## CaCuZnMnSe4 (space group Pm)
DFT (r2SCAN) results
maximum local magnetic moment: 4.25 Bohr magnetons
net magnetization: 0.00 T
ferromagnetic stabilization energy relative to the lowest competing magnetic order: -108 meV per magnetic atom

## BaHg2F6 (space group P-31m)
r²SCAN shifted to the HSE06 gap results
E_onset (direct absorption, α = 1/μm): 4.80 eV
calculated absorption onset energy minus bandgap: 0.66 eV
E_onset (direct absorption, α = 10/μm): 6.21 eV
direct optical absorption coefficient α at λ = 589 nm: 0.00 per μm
theoretical maximum power conversion efficiency of a 0.5 μm thick solar cell from direct absorption: 0.0 %

## AuInS2 (space group P63/mmc), electrons
HSE06 + SOC results
absolute Seebeck coefficient S(T = 900 K) at doping level N = 1e+18 cm⁻³: -529 μV K⁻¹
absolute Seebeck coefficient S(T = 900 K) at doping level N = 1e+19 cm⁻³: -338 μV K⁻¹
absolute Seebeck coefficient S(T = 900 K) at doping level N = 1e+20 cm⁻³: -184 μV K⁻¹

## Ta2NbOs (space group Fm-3m)
DFT (r2SCAN) results
net magnetization: 0.00 μB per atom

## CrMoO4Cl (space group C2/m)
r²SCAN+U results
⟨μ_spin(Cr)⟩ including induced moments: 3 Bohr magnetons

## K3Yb(SO4)3 (space group Cc)
DFT (r2SCAN) results
Bader partial charge averaged over K sites: 0.90 e
Bader partial charge averaged over Yb sites: 2.28 e
Bader partial charge averaged over S sites: 4.08 e
Bader partial charge averaged over O sites: -1.44 e

## Pd7AgP2 (space group I4/mmm)
DFT (r2SCAN) results
bulk modulus K: 164 GPa

## LuScIn (space group P63/mmc)
DFT (r2SCAN) results
Bader partial charge averaged over Lu sites: 1.03 e
Bader partial charge averaged over Sc sites: 1.26 e
Bader partial charge averaged over In sites: -2.29 e

## AgCo(SeO3)2 (space group Pna21)
r²SCAN+U results
mean atomic volume: 12.9 Å³/atom

## rhombohedral Pt2Te3(0001)/hexagonal Ru(0001) interface
r²SCAN+rVV10 results
ideal work of separation (W_sep): 2.01 J/m2
minimum interfacial distance: 2.57 angstrom
contact potential difference Φ(Pt2Te3) − Φ(Ru): -0.447 eV

## ordered Hf0.2Zr0.8Co (space group P4/mmm)
DFT (r2SCAN) results
bulk modulus K: 137 GPa

## BaYCuFeO5 (space group P4mm)
hybrid DFT (HSE06) results
magnitude of the largest Fe magnetic moment within atomic spheres: 3.76 Bohr magnetons
magnitude of the largest Cu magnetic moment within atomic spheres: 0.68 Bohr magnetons
magnitude of the largest O magnetic moment within atomic spheres: 0.22 Bohr magnetons

## MnAu3Zn2 (space group P4/mmm)
DFT (r2SCAN) results
color coordinate L*: 84
a* value: 4
CIELAB yellow-blue coordinate b*: 6
C*ab: 7

## KLiZnO2 (space group C2/m)
DFT (r2SCAN) results
root mean square displacement (RMSD) of K along the crystallographic a axis at 298 K: 0.125 angstrom
u_rms(K) along b at 298 K: 0.124 angstrom
u_rms of K along c at 298 K: 0.118 angstrom
root mean square displacement (RMSD) of Li along the crystallographic a axis at 298 K: 0.099 angstrom
u_rms(Li) along b at 298 K: 0.094 angstrom
u_rms of Li along c at 298 K: 0.111 angstrom

## Ca2CoRh2 (space group Immm)
DFT (r2SCAN) results
Vzz at the Ca nucleus: -3.22 ×10²¹ V/m²
EFG asymmetry parameter η at the Ca site: 0.48
abs(CQ) for Ca: 3.18 MHz
highest Ca NQR frequency: 0.665 MHz
Vzz at the Co nucleus: 4.99 ×10²¹ V/m²
EFG asymmetry parameter η at the Co site: 0.53

## LaNiRuGe2 (space group I-4m2)
LDA (VWN) results
calculated band gap: 0.00 eV

## amorphous Ge48Se27Te25
r²SCAN+rVV10 results
remark: a learned potential made the glass
harmonic heat capacity at 500 K: 0.279 J g⁻¹ K⁻¹
harmonic heat capacity at 600 K: 0.280 J g⁻¹ K⁻¹

## FeRh4CuAl2 (space group P4/mmm)
DFT (r2SCAN) results
Vzz at the Fe nucleus: -0.40 ×10²¹ V/m²
EFG asymmetry parameter η at the Fe site: 0.00
Vzz at the Rh nucleus: -1.75 ×10²¹ V/m²
EFG asymmetry parameter η at the Rh site: 0.85
Vzz at the Cu nucleus: 0.18 ×10²¹ V/m²
EFG asymmetry parameter η at the Cu site: 0.00

## AgInTe2O8 (space group C2/m), +1.5% biaxial strain in the (001) plane
BLYP results
calculated band gap: 0.45 eV

## Mo3Se2S4 (space group P3m1)
r²SCAN+rVV10 results
E_nonpolar − E_polar: 74.4 meV/atom

## Sn3Ge4C (space group P3m1), +2% uniaxial strain along [0001]
GFN1-xTB (tight binding) results
lowest Γ-point phonon frequency excluding acoustic modes (imaginary reported as negative): -33.62 cm⁻¹

## Ca3CdN (space group Pm-3m)
hybrid DFT (HSE06) results
magnitude of the largest Cd magnetic moment within atomic spheres: 0.34 Bohr magnetons

## Sc3Zr3NiTe2 (space group P-62m)
DFT (r2SCAN) results
Bader partial charge averaged over Sc sites: 1.31 e
Bader partial charge averaged over Zr sites: 0.66 e
Bader partial charge averaged over Ni sites: -2.37 e
Bader partial charge averaged over Te sites: -1.77 e

## SmMgIn (space group P-62m)
DFT (r2SCAN) results
second-order elastic constant C11: 100 GPa
second-order elastic constant C12: 27.3 GPa
second-order elastic constant C13: 37.6 GPa
second-order elastic constant C33: 102 GPa
second-order elastic constant C44: 55.4 GPa

## C3H5CuN4S (space group P21/c)
r²SCAN+rVV10 results
formation energy relative to the convex hull: 279 meV/atom
cohesion energy: 4.33 eV/atom
theoretical density: 2.26 g/cc

## plutonium hexaboride (110) (space group Pm-3m), terminated by a half-occupied layer of PuB2 over 2 B
DFT (r2SCAN) results
outward shift δz of outer B atoms with respect to mid-slab: -0.07 angstrom
outward shift δz of outer Pu atoms with respect to mid-slab: -0.36 angstrom

## V2SbS (space group R3m)
hybrid DFT (HSE06) results
mean atomic volume: 15.8 Å³/atom

## Tl2SiS3 (space group P-1), vacancy on the thallium sublattice (VTl), site 2i at 0.31 0.26 0.61, in the growth that favours it most
r²SCAN+rVV10 with HSE06 band edges results
remark: further charges may be stable
formation energy with the Fermi level at midgap: 0.16 eV

## YRu2Ge2 (space group I4/mmm)
DFT (r2SCAN) results
mean atomic volume: 17.6 Å³/atom
lab value: volume = 17.56 Å³/atom (diffraction)

## elpasolite cesium sodium iron chloride
BLYP results
cell length a: 10.729 angstrom
lab value: a = 10.278 Å (30 K, neutron powder diffraction)

## TiCu4 (space group I4/m)
mBEEF results
calculated band gap: 0.00 eV

## Na2Pd6P (space group Fm-3m)
DFT (r2SCAN) results
Drude plasma frequency: 3.55 eV
root mean square (RMS) electron velocity on the Fermi surface: 5.55 ×10⁵ m/s
product of electrical resistivity ρ and carrier mean free path λ: 22.3 ×10⁻¹⁶ Ω m²